First-principles data

We ran PBEsol on W2VN3 (P-6m2) and found that its mass per unit volume is 13.37 g/cm3, its mean nearest-neighbour (NN) spacing is 2.125 Å, its cell length a is 2.816 Å, its lattice parameter c is 8.327 Å and its mean W-site bond distance (CN = 6) is 2.160 Å.

When Fr₂CeI₄Br₂ (Imm2, orthorhombic) is calculated with HSE06, the calculated electronic band gap is 1.8 eV.

We ran r2SCAN on Rb₂MnCl₅ (P4/mmm, tetragonal) and found that its mass per unit volume is 2.74 g/cm3, its energy above the lowest-energy combination of other phases is 1 meV/atom and its cohesive energy of the solid is 3.27 eV atom⁻¹.

When Si: silicon with 3 O and 1 Si added, structure aae8f5 is calculated with PBEsol, the energy relative to the starting structure is -0.97 eV.

When Na4OI2 (I4/mmm) is calculated with HSE06, the calculated electronic band gap is 3.6 eV.

We ran r2SCAN on TlCuMnS₂ (P4/nmm, tetragonal) and found that its mass per unit volume is 5.94 g/cm3, its energy above the lowest-energy combination of other phases is 72 meV/atom, its cohesive energy of the solid is 3.63 eV atom⁻¹ and its density of states at the Fermi level is 0.43 per eV per atom.

We ran the Bethe-Salpeter equation (on r²SCAN's bands) on GaHf2NbO8 (I-4) (gap: G0W0) and found that its Eb^BSE (lowest singlet exciton) is 0.715 eV, its energy separation from S1 to the first bright excitonic state is 0.000 meV, its energy of the first non-dark singlet exciton relative to the lowest singlet is 0.000 meV, its total oscillator strength per unit volume of the lowest-energy bright exciton is 0.48 per nm³, its lowest bright exciton oscillator strength for optimally polarised light is 0.7 per nm³ and its exciton singlet–triplet splitting is 222.5 meV.

As measured, Y2O2S (P-3m1) has a density of 4.86 g/cm³. When hexagonal Y2O2S (P-3m1) is calculated with r²SCAN+rVV10, the mass per unit volume is 4.93 g/cm3, the energy above the lowest-energy combination of other phases is -111 meV/atom and the cohesive energy of the solid is 7.06 eV atom⁻¹.

We ran r²SCAN+rVV10 on In₂IBr (Pmmn, orthorhombic) and found that its average volume per atom is 34 Å3/atom.

In experiments on KSr(CO3)F (P-6m2), the optical gap is 6.36 eV (single crystal, UV transmission cut-off wavelength). When KSr(CO3)F (P-6m2) is calculated with DD-r²SCANH with spin-orbit coupling, the calculated electronic band gap is 8.7 eV.

We ran r2SCAN on ScCoH₄ (Cmcm, orthorhombic) and found that its magnetic moment per atom is 0.0 μ_B/atom.

We ran HSE06 on Sr₅Hg₇Ti₁₂O₃₆ (P-1, triclinic) and found that its calculated min. direct gap is 3.28 eV.